Formula	Symmetry	Case	Theory	Volume [Å³ per atom]	measured
Mg₁₇Al₁₁Sn	Cm, #8	-	DFT-r2SCAN	20.1	-
Ti₄N₅	I4/m, #87	-	DFT-r2SCAN	10.2	-
CuAu4Sn	Pmmm	-	DFT-r2SCAN	17.9	-
PdPtAuCu₂	Cm, #8	-	vdW-DF3-opt1	14.1	-
Ca₂TiO₄	P2₁/c, #14	-	DFT-r2SCAN	13.5	-
ZrTa₆C₇	C2/m, #12	biaxially strained by +3% in the (001) plane	DFT-r2SCAN	11.9	-
FrAu₃S₂	P3̄m1, #164	-	r²SCAN+rVV10	28.5	-
Ca12Bi4N3Se	Im-3m	-	r²SCAN+rVV10	25.1	-
La₂SSe₂	Immm, #71	-	DFT-r2SCAN	33.8	-
LaCoAl5	P4/mmm	-	MACE-MPA-0 (machine-learned potential)	18.4	-
KO₈	F222, #22	-	DFT (LDA)	13.5	-
AgC₂N₃	Cmcm, #63	-	r²SCAN+D3(BJ)	13.6	AgC2N3 (Pnma): volume = 14.53 Å³/atom (diffraction)
CoSn2	I4/mcm	+1.5% uniaxial strain along [110]	SG4	17.8	unstrained CoSn2 (I4/mcm): volume = 18.42 Å³/atom (diffraction)
Sr₂HfTiO₆	I4/m, #87	-	r²SCAN+rVV10	12.7	-
InZr₂Te₄	P2/m, #10	-	DFT-r2SCAN	34.1	-
C₁₄H₁₄IN₃O₃S	P1̄, #2	-	r²SCAN+rVV10	10.3	-
YMgRh₄Ga₂	P4/mmm, #123	-	DFT-r2SCAN	15.2	-
ordered Cd₀.₂₅Zn₀.₇₅Se	Pmm2, #25	-	DFT-PBEsol	23.7	-
BaAs₃	C2/m, #12	biaxially strained by -0.8% in the (001) plane	DFT-HSE06	27.6	-
Fe₅(PO₄)₄	P1̄, #2	-	DFT-r2SCAN	11.5	-
AuAl	P4/nmm, #129	-	PET-MAD-S 1.6 (machine-learned potential)	16.9	-
Zn15In	P-6m2	-	DFT-r2SCAN	15.5	-
SnPt2S4Se2	P3m1	-	PET-MAD-S 1.6+D3(BJ) (machine-learned potential)	20.7	-
HgCu	R3̄m, #166	-	PET-OMat-S (machine-learned potential)	16.7	-